Simulation summary

Crystal, Symmetry, Case, Method, Remark, Result, lab value
cubic perovskite barium ruthenate, No. 221, -, LAK, -, average DOS within approximately ±0.2 eV of the Fermi level 0.266 states/eV per atom; spin polarisation near the Fermi level -39.07 %; largest on-site spin moment 1.964 μB, -
intermetallic TiCo₇, No. 187, "ε_biax = +1.5% in the (0001) plane, all other strains zero", r2SCAN, doubtful, average DOS within approximately ±0.2 eV of the Fermi level 0.927 states/eV per atom; spin polarisation near the Fermi level -71.58 %; largest on-site spin moment 1.871 μB; strain energy 6.869 meV atom⁻¹; avg. in-plane stress (+ = tension) 6.785 GPa, -
sodium titanium disulfide, -, "film with its surfaces parallel to the (112̄0) planes, thickness of about 10 Å, with substitution of the outermost Na by Li", LDA, -, average DOS within approximately ±0.2 eV of the Fermi level 0.583 states/eV per atom; largest on-site spin moment 0.004 μB, -
Rh₄SiP, No. 166, -, HSE06, -, average DOS within approximately ±0.2 eV of the Fermi level 0.373 states/eV per atom; G_Hill 71.90 GPa; aggregate Young's modulus Y (VRH) 196.6 GPa; C11 340.1 GPa; C12 172.3 GPa; C13 224.7 GPa, -
platinum aluminum silicide PtAl₄Si, No. 166, "(101̄0) surface plane, 7.3 Å thick", optB88-vdW, -, average DOS within approximately ±0.2 eV of the Fermi level 0.371 states/eV per atom, -
Ti₆BAs₂, No. 189, constrained to the Ti₆BP₂ lattice, r²SCAN+rVV10, -, average DOS within approximately ±0.2 eV of the Fermi level 0.345 states/eV per atom, -
lead copper platinum oxide PbCuPt₂O₆, No. 65, constrained to the PbPdPt₂O₆ lattice, PBEsol+SOC, "doubtful: the average over energy may be far from the value at the Fermi level itself, and can even change the other way", average DOS within approximately ±0.2 eV of the Fermi level 0.523 states/eV per atom, -
AgCu2In5, Cm, -0.8% biaxial strain in the (001) plane, PBEsol, "doubtful: the k-mesh, or the interpolation on it, may be too coarse", average DOS within approximately ±0.2 eV of the Fermi level 0.321 states/eV per atom, -
Ta3Mo5, C2, -, r²SCAN-L, -, average DOS within approximately ±0.2 eV of the Fermi level 0.525 states/eV per atom, -
cobalt aluminum germanide Co₂AlGe₂, No. 164, -, LDA, -, average DOS within approximately ±0.2 eV of the Fermi level 0.351 states/eV per atom, -
intermetallic IrCu₅, No. 65, constrained to the IrNi₅ lattice, PBEsol, -, average DOS within approximately ±0.2 eV of the Fermi level 0.489 states/eV per atom, -
Zr2Ta2NbCo, C2/m, -1% uniaxial strain along [001], r2SCAN, -, "average DOS within approximately ±0.2 eV of the Fermi level 0.665 states/eV per atom; strain energy 1.075 meV atom⁻¹; σ (uniaxial, tension positive) -1.815 GPa", -
tantalum zirconium telluride TaZr₂Te₆, No. 164, -, rVV10, -, average DOS within approximately ±0.2 eV of the Fermi level 0.492 states/eV per atom, -
CoPt2Ni5, I4/mmm, -0.75% uniaxial strain along [001], LDA, -, average DOS within approximately ±0.2 eV of the Fermi level 1.463 states/eV per atom; spin polarisation near the Fermi level -61.38 %; largest on-site spin moment 1.812 μB, -
intermetallic NiPtCuAl₃, No. 25, -, r2SCAN, -, average DOS within approximately ±0.2 eV of the Fermi level 0.397 states/eV per atom, -
intermetallic Al₅PtPd₂, No. 139, -, optPBE-vdW, -, average DOS within approximately ±0.2 eV of the Fermi level 0.234 states/eV per atom; G_Hill 48.15 GPa; aggregate Young's modulus Y (VRH) 128.3 GPa; C11 200.9 GPa; C12 101.4 GPa; C13 102.9 GPa, -
molybdenum mononitride, No. 194, pressure: 6 GPa, optB86b-vdW, -, average DOS within approximately ±0.2 eV of the Fermi level 0.381 states/eV per atom, -
intermetallic TiNbV, No. 129, -, PBEsol, -, average DOS within approximately ±0.2 eV of the Fermi level 1.512 states/eV per atom; G_Hill 32.74 GPa; aggregate Young's modulus Y (VRH) 91.64 GPa; C11 222.4 GPa; C12 114.0 GPa; C13 121.8 GPa, "TiNbV (alloy, Im-3m): shear modulus 35.8 GPa (Hill average of constants from in-situ neutron diffraction), Young's modulus 97.4 GPa (Hill average of constants from in-situ neutron diffraction)"
Sn₃Se₄Te₂, No. 164, -, HSE06, -, average DOS within approximately ±0.2 eV of the Fermi level 0.090 states/eV per atom, -
D022 VNi₃, -, -, HSE06, -, average DOS within approximately ±0.2 eV of the Fermi level 0.351 states/eV per atom; Fermi-surface average of vF 4.642 10⁵ m/s, -
intermetallic LaYPdCu, No. 216, "(110) surface plane, 7.5 Å thick", optPBE-vdW, doubtful, average DOS within approximately ±0.2 eV of the Fermi level 0.897 states/eV per atom, -
intermetallic Ti₃Pd₂, No. 123, "(110) surface plane, 6.0 Å thick", r2SCAN, -, average DOS within approximately ±0.2 eV of the Fermi level 0.971 states/eV per atom; spin polarisation near the Fermi level 26.32 %; largest on-site spin moment 1.164 μB, -
intermetallic NbPd₂Sn, No. 225, -, TPSS, -, average DOS within approximately ±0.2 eV of the Fermi level 0.696 states/eV per atom; Fermi-surface average of vF 3.893 10⁵ m/s, -
barium manganese arsenide BaMnAs, No. 129, -, rev-vdW-DF2+SOC, -, average DOS within approximately ±0.2 eV of the Fermi level 0.671 states/eV per atom; largest on-site spin moment 1.929 μB; maximum magnitude of the site-projected orbital moment 0.028 μB, -